Calculated properties

According to r²SCAN, tetragonal ordered La₂Mg₀.₅Zn₂.₅ (P4/mmm, No. 123) has a C_abs/V of a small sphere in water (400–700 nm) of 19 μm²/μm³ and a C_abs/V of a small sphere in water (700–1350 nm) of 4.0 μm²/μm³.
According to r²SCAN, orthorhombic In₆Ba (Cmcm, No. 63) has an ωp of 3.09 eV, a root-mean-square Fermi velocity of 6.96 ×10⁵ m/s, a bulk resistivity × electron mean free path of 38.0 ×10⁻¹⁶ Ω m², a smallest principal plasma frequency of 2.53 eV, an ωp,max of 3.38 eV and a ρλ product along the best axis of 32.4 ×10⁻¹⁶ Ω m².
At the r2SCAN+SOC level, trigonal InKBr₃ (P-3, No. 147) shows a magnitude of the valence-band spin splitting of 0.00 meV, a spin-splitting coefficient αVB of 0.00 eV Å, a conduction-band spin splitting Δc of 0.00 meV and a spin-splitting parameter α of the conduction band of 0.00 eV Å.
At the HSE06 level, zircon-type YAsO4 (I41/amd) shows a calculated smallest direct gap of 6.10 eV.
At the HSE12s level, MgLa2Sn9 (P4/mmm) shows a DOS within ~0.4 eV of EF of 0.429 states/eV per atom.
According to r²SCAN, orthorhombic In₈Au₂Ir₃ (Cmmm, No. 65) has an electronic density of states N(EF) with SO coupling of 0.30 per eV per atom.
According to r²SCAN, orthorhombic VW₂HfO₈ (C222, No. 21) (remark: doubtful: a missing or small moment may come from starting with too little spin, or none) has a ΔHf of -2.49 eV per atom.
At the r2SCAN+rVV10 shifted to the HSE06 gap level, orthorhombic UCoTlSe₃ (Cmcm, No. 63) shows a calculated E_onset − Eg of 0.07 eV, an energy at which direct absorption first reaches 10 per micrometre of 1.93 eV, a direct contribution to the absorption coefficient at 589 nm of 10 per μm and a photovoltaic efficiency limit of a 0.5 μm film from direct optical transitions of 26.5 %.
At the r²SCAN level, tetragonal Ag₂RhY (P4/mmm, No. 123) shows an interband part of Im ε(ω) at a photon energy of 0.5 eV of 29, an interband part of Im ε(ω) at a photon energy of 0.75 eV of 29, an interband part of Im ε(ω) at a photon energy of 1 eV of 35, an interband part of Im ε(ω) at a photon energy of 1.25 eV of 34, an interband part of Im ε(ω) at a photon energy of 1.5 eV of 32 and an interband part of Im ε(ω) at a photon energy of 2 eV of 26.
At the r²SCAN level, cubic ZnAuMgY (F-43m, No. 216) shows a wavelength at the reflectance minimum of 540 nm and a reflectance at the dip of 39 %.
At the HSE06 level, the (201) surface of Sr4SeS3 (C2/m) (ending in half a plane of Se over Sr, from the bulk band edges) shows a surface EA of 2.30 eV.
At the r2SCAN+U shifted to the HSE06 gap level, monoclinic AuFeSr₂O₆ (C2/m, No. 12) shows a calculated E_onset − Eg of 0.28 eV, an energy at which direct absorption first reaches 10 per micrometre of 2.56 eV, a direct contribution to the absorption coefficient at 589 nm of 0.00 per μm and a photovoltaic efficiency limit of a 0.5 μm film from direct optical transitions of 14.2 %.
At the r²SCAN level, monoclinic Au₂K₂Cs₂O (C2/m, No. 12) shows a Cs 5p orbital occupancy per atom of 5.9, a Cs 5p-band center vs. VBM (occupied states) of -8.67 eV, a K 3p orbital occupancy per atom of 6.0, a K 3p-band center vs. VBM (occupied states) of -14.20 eV, an Au 5d orbital occupancy per atom of 9.9 and an Au 5d-band center vs. VBM (occupied states) of -2.87 eV.
At the HSE06 level, trigonal Bi₄Ni₄Sc₅NaTe₂ (P3m1, No. 156) shows a calculated smallest direct gap of 0.94 eV.
At the r2SCAN+rVV10 level, spinel CdDy₂S₄ shows a ⟨V_Bader⟩(Dy) of 15.4 Å3, a ⟨V_Bader⟩(Cd) of 21.1 Å3 and a ⟨V_Bader⟩(S) of 30.8 Å3.
At the r²SCAN level, Sn-119 Moessbauer spectrometry of tetragonal Sn₄RuCa (I4/mcm, No. 140) shows a Sn isomer shift relative to CaSnO₃ or SnO₂ of 2.19 mm/s, a Sn quadrupole splitting of 1.04 mm/s, a Vzz(Sn) of -11.1 ×10²¹ V/m² and an EFG asymmetry parameter η at the Sn site of 0.92.
According to r2SCAN+SOC, tetragonal SnMgCu₂Te₄ (I-4, No. 82) (remark: The undoped crystal's own electrons and holes change the coefficient by 10 μV/K or more up to 10¹⁹ per cm³ at 300 K, up to 10²⁰ at 600 K and up to 10²⁰ at 900 K, and the second set's often at heavier doping and lower temperature too. Those values, of which some even have their sign reversed, hang on the gap, and on giving electrons and holes the same relaxation time. r2SCAN usually makes a gap too narrow. HSE06 gives these bands a gap of 0.54 eV) has a conductivity-to-relaxation-time ratio (undoped, a direction, 300 K) of 0.33 ×10¹⁸ per Ω m s, a conductivity-to-relaxation-time ratio (undoped, a direction, 600 K) of 2.0 ×10¹⁸ per Ω m s, a conductivity-to-relaxation-time ratio (undoped, a direction, 900 K) of 4.7 ×10¹⁸ per Ω m s, a σcc/τ at zero doping and T = 300 K of 0.28 ×10¹⁸ per Ω m s, a σcc/τ at zero doping and T = 600 K of 1.6 ×10¹⁸ per Ω m s and a σcc/τ at zero doping and T = 900 K of 3.5 ×10¹⁸ per Ω m s.
According to r2SCAN+rVV10 and r2SCAN, tetragonal SnIn₂Te₄ (I-4, No. 82) has a ⟨ħω_LO⟩ of 14 meV.
At the r²SCAN level, Ti4IrPd (P4/mmm) shows a shear modulus G of 76.7 GPa, a Young's modulus of elasticity of 200 GPa, a Poisson ratio (ν) of 0.30, a crystallographic density Dx of 8.70 g/cm^3, a bulk modulus B of 168 GPa and a universal elastic anisotropy index of 0.98.
According to r2SCAN+U, cubic Cr₄CoMgO₈ (F-43m, No. 216) has a second-order elastic constant C11 of 265 GPa, a second-order elastic constant C12 of 156 GPa and a second-order elastic constant C44 of 96.0 GPa.
At the HSE06 level, the Va_S defect in orthorhombic GaBi₃S₆ (Cmc2₁, No. 36) (8b (0.16, 0.03, 0.29)) (remark: further charges may be stable) shows a (2+/0) thermodynamic transition level above the valence band edge of 1.60 eV and a (2+/0) thermodynamic transition level below the conduction band edge of 0.54 eV.
At the r²SCAN level, orthorhombic PtRhNi₁₄ (Amm2, No. 38) shows a Fermi-level density of states of 1.07 per eV per atom.
At the PBEsol level, orthorhombic AuCs₃Ge₄ (Pmmn, No. 59) (+2.4% (001) biaxial strain, out-of-plane dimension fixed) shows an electron effective mass of 0.86 m₀.
At the r2SCAN with HSE06 band edges level, the Va_O defect in rhombohedral Ba₇ZrB₆O₁₈ (R-3, No. 148) (at (0.04, 0.87, 0.17), Wyckoff 18f) shows a (1−/2−) thermodynamic transition level above the valence band edge of 5.58 eV and a (1−/2−) thermodynamic transition level below the conduction band edge of 0.16 eV.
At the HSE06 level, V on Zn's site in Zn3BeSe4 (I-42m) (site 4d at 0 0.5 0.25) shows a (1+/0) thermodynamic transition level above the valence band edge of 1.30 eV and a donor ionization energy (1+/0) of 1.68 eV.
According to r²SCAN, YbMgAu (Pnma) has a C_abs/V of a small sphere in water (400–700 nm) of 21 μm²/μm³ and a C_abs/V of a small sphere in water (700–1350 nm) of 4.3 μm²/μm³.
According to r2SCAN with HSE06 band edges, interstitial Ga in AuGaS2 (Cc) has a ZPL energy for electron capture by the 0 charge state of 1.11 eV and a reorganization energy for electron capture by the q = 0 defect of 1.36 eV.
According to r²SCAN, Zr6Rh5Pd (Immm) has an ωp of 4.89 eV, a root-mean-square Fermi velocity of 4.68 ×10⁵ m/s, a bulk resistivity × electron mean free path of 10.1 ×10⁻¹⁶ Ω m², a smallest principal plasma frequency of 4.23 eV, an ωp,max of 5.87 eV and a ρλ product along the best axis of 7.06 ×10⁻¹⁶ Ω m².
At the AMSET (on r2SCAN's bands) level, monoclinic SnS₂ (P2₁/c, No. 14) shows an electron drift mobility in the photodiode of 40.0 cm² V⁻¹ s⁻¹ and a hole mobility in the photodiode of 1.1 cm² V⁻¹ s⁻¹.
At the r2SCAN with HSE06 band edges level, the Fᵢ defect in cubic ordered Ba₀.₂₅Sr₀.₇₅F₂ (Pm-3m, No. 221) shows a ZPL energy for electron capture by the 0 charge state of 6.96 eV, a reorganization energy for electron capture by the q = 0 defect of 1.31 eV, a ⟨ħω⟩ (e⁻ capture, initial q = 0) of 35 meV, a Huang–Rhys factor (lower bound) for electron capture in the 0 charge state of 37.6, a classical electron capture barrier ΔEb (initial charge 0) of 6.09 eV and a peak emission energy Eem for electron capture at charge 0 (if radiative) of 5.65 eV.
At the HSE06+D3 level, rock-salt CaS (Fm-3m) shows a V/N of 22.0 A^3/atom. When it is measured, the volume is 23.03 Å³/atom (diffraction).
According to r²SCAN, orthorhombic TaCsB₂O₆ (Pmn2₁, No. 31) has a second-order elastic constant C11 of 188 GPa, a second-order elastic constant C12 of 54.0 GPa, a second-order elastic constant C13 of 65.8 GPa, a second-order elastic constant C22 of 139 GPa, a second-order elastic constant C23 of 49.8 GPa and a second-order elastic constant C33 of 154 GPa.